With r²SCAN+rVV10, we obtain for TiSi2 (010) [Cmcm] on top of cubic ScAl3 (100) a shortest interfacial contact distance of 2.69 angstrom.

With r²SCAN with spin–orbit coupling, we obtain for Cd4SeS3 in R3m an intrinsic σ/τ at 600 K of 7.3e-05 ×10¹⁸ per Ω m s and an intrinsic σ/τ at 900 K of 0.0047 ×10¹⁸ per Ω m s.

With HSE06 hybrid DFT, we obtain for a H interstitial defect neighboring a H interstitial defect in cubic boron arsenide in No. 216 a binding energy for E_F at the VBM (positive means attraction) of 0.84 eV, a binding energy for E_F at midgap (positive means attraction) of 2.11 eV, a binding energy for E_F at the CBM (positive means attraction) of 0.40 eV and a binding energy for neutral pair from neutral constituents (positive means attraction) of 2.11 eV.

Calculations on MgAs2O4 in P42/mbc with r2SCAN meta-GGA yield an ε_s of 8.0.

Calculations on rhombohedral NaYS2 (10-14) on top of tetragonal Ba4As2O (001) with r²SCAN+rVV10 yield a separation work of 0.526 J m-2, a shortest interfacial contact distance of 3.01 angstrom and an interface dipole of 0.915 eV.

Calculations on a (10-1)-oriented sulphur trioxide surface in No. 14 (outermost layer 2 O, subsurface S) with r²SCAN+rVV10 yield an E_SS − E_V (filled surface states) of 0.90 eV, an energy of the lowest unoccupied surface state below the CBM of 0.46 eV and a scalar surface stress ½ Tr f (positive if tensile) of 0.1 N/m.

Calculations on Zr3Pb2N2 in P-3m1 with r2SCAN meta-GGA yield an enthalpy of formation of -1.12 eV atom⁻¹.

Calculations on Ga3Zn3Nb2 in No. 47 with r2SCAN meta-GGA yield a bare conduction-electron plasma energy E_p of 5.14 eV, a lowest unscreened intraband plasma energy over electric-field directions of 5.04 eV, a ħω of the lowest plasmon of 15.88 eV, a solar absorptivity of the opaque material of 49 %, a light transmittance τ_v of a 10 nm layer of 27 % and a hyperbolic bandwidth of 0.00 eV.

Calculations on Co8HfMg3 in No. 160 with r2SCAN meta-GGA yield a NN Co–Co separation of 2.40 angstrom, a Mg–Co nearest-neighbor distance of 2.79 angstrom and a Hf–Co nearest-neighbor distance of 2.83 angstrom.

With r²SCAN+rVV10 shifted to the HSE06 gap, we obtain for CuSO3 in C2/m a n(0) of 1.99, an ε_∞ of 3.95, a n at 589 nm of 2.15, a birefringence Δn at long wavelengths of 0.209, a birefringence value (Δn) at λ = 589 nm of 0.303 and an Abbe's number of 5.0.

Calculations on a substitutional Zr impurity at the Lu site in LSO (lutetium oxyorthosilicate) (site 8f at 0.14 0.12 0.84) with HSE06 hybrid DFT yield a (1+/0) defect level above the top of the valence band of 5.36 eV, a (1+/0) defect level below the bottom of the conduction band of 0.89 eV, a (0/1−) defect level above the top of the valence band of 6.19 eV and a (0/1−) defect level below the bottom of the conduction band of 0.06 eV.

Calculations on the P vacancy in Ga2Ca3P4 in No. 15 (site 8f at 0.15 0.09 0.94) with r²SCAN with HSE06 band edges (remark: further charges may be stable) yield an unpaired electron count at charge +1 of 0.00, an unpaired electron count at charge 0 of 1, an unpaired electron count at charge -1 of 0.00 and an unpaired electron count at charge -3 of 0.00.

With r²SCAN+rVV10, we obtain for Al2Po3 in No. 44 a conduction-band effective mass along a of 0.072 m_e, an electron effective mass along the c axis of 0.10 m_e and a m_e* along b of 0.13 m_e.

With r2SCAN meta-GGA, we obtain for potassium chromium disulfide in No. 166 a bulk modulus K of 61 GPa.

Calculations on Ni4La3Si4 in No. 71 with r2SCAN meta-GGA yield an electron–phonon coupling constant λ of 0.61, a Σλ_ν/λ for the three lowest phonon branches (ν = 1–3) of 22 %, a superconducting critical temperature T_c of 2.5 K, a T_c^aniso of 2.6 K, a Tc (McMillan) of 2.8 K and a superconducting transition temperature from the Allen–Dynes formula of 2.9 K. Measurements on it find a superconducting temperature of 1 K.

With HSE06 hybrid DFT, we obtain for interstitial S in BeZn3S4 in No. 121 a (2+/1+) defect level above the top of the valence band of 0.20 eV, a (2+/1+) defect level below the bottom of the conduction band of 3.80 eV, a (1+/0) defect level above the top of the valence band of 0.61 eV, a (1+/0) defect level below the bottom of the conduction band of 3.39 eV, a (0/2−) defect level above the top of the valence band of 3.46 eV and a (0/2−) defect level below the bottom of the conduction band of 0.54 eV.